DFT-PBEsol predicts that Fe3RuSi4 (space group Im-3m, cubic) has a linear CTE α_avg (300 K) of 9.081 ppm/K, a heat-capacity-weighted average of the mode Grüneisen parameters at 300 K of 2.154, a Cp (300 K) of 175.44 J/(mol K) and a S at 298.15 K of 169.44 J/(mol K).

PET-OMAD-S (machine-learned potential) predicts that cubic BaNbO3 has a linear CTE α_avg (300 K) of 7.010 ppm/K, a heat-capacity-weighted average of the mode Grüneisen parameters at 300 K of 1.494, a Cp (300 K) of 103.40 J/(mol K) and a S at 298.15 K of 111.85 J/(mol K).

DFT-PBEsol predicts that PdPtAs4 (space group P2_1/c, monoclinic) has a linear CTE α_avg (300 K) of 7.862 ppm/K, a heat-capacity-weighted average of the mode Grüneisen parameters at 300 K of 1.550, a Cp (300 K) of 141.06 J/(mol K) and a S at 298.15 K of 180.96 J/(mol K).

DFT-r2SCAN gives wurtzite AlP (space group P63mc) a linear CTE α_avg (300 K) of 2.859 ppm/K, a heat-capacity-weighted average of the mode Grüneisen parameters at 300 K of 0.471, a Cp (300 K) of 40.96 J/(mol K) and a S at 298.15 K of 40.84 J/(mol K). Experiment gives AlP (zinc blende, F-43m) a linear thermal expansion coefficient of 4.5 10⁻⁶/K. Experiment gives AlP (zincblende, F-43m) a heat capacity of 42.2 J/(mol K) and a standard entropy of 47.3 J/(mol K) (298.15 K).

PET-OMAD-S (machine-learned potential) predicts that B4As3P (space group Cm, monoclinic) has a linear CTE α_avg (300 K) of 3.076 ppm/K, a heat-capacity-weighted average of the mode Grüneisen parameters at 300 K of 0.600, a Cp (300 K) of 135.12 J/(mol K) and a S at 298.15 K of 122.80 J/(mol K).

DFT-PBEsol predicts that GaBN2 (space group Cm, monoclinic) has a linear CTE α_avg (300 K) of 3.988 ppm/K, a heat-capacity-weighted average of the mode Grüneisen parameters at 300 K of 1.092, a Cp (300 K) of 57.08 J/(mol K) and a S at 298.15 K of 41.48 J/(mol K).

DFT-PBEsol predicts that CsCl-type cesium iodide (CsI) (space group Pm-3m, cubic) has a linear CTE α_avg (300 K) of 50.32 ppm/K, a heat-capacity-weighted average of the mode Grüneisen parameters at 300 K of 2.152, a Cp (300 K) of 54.46 J/(mol K) and a S at 298.15 K of 122.90 J/(mol K). As measured, it has a linear thermal expansion coefficient of 50 10⁻⁶/K (298 to 323 K), a Grüneisen parameter of 1.94, a heat capacity of 52.8 J/(mol K) (298.15 K, evaluated compilation) and a standard entropy of 126 J/(mol K) (298 K).

DFT-r2SCAN gives CoSnSi (space group F-43m, cubic) a linear CTE α_avg (300 K) of 12.68 ppm/K, a heat-capacity-weighted average of the mode Grüneisen parameters at 300 K of 2.175, a Cp (300 K) of 71.43 J/(mol K) and a S at 298.15 K of 89.79 J/(mol K).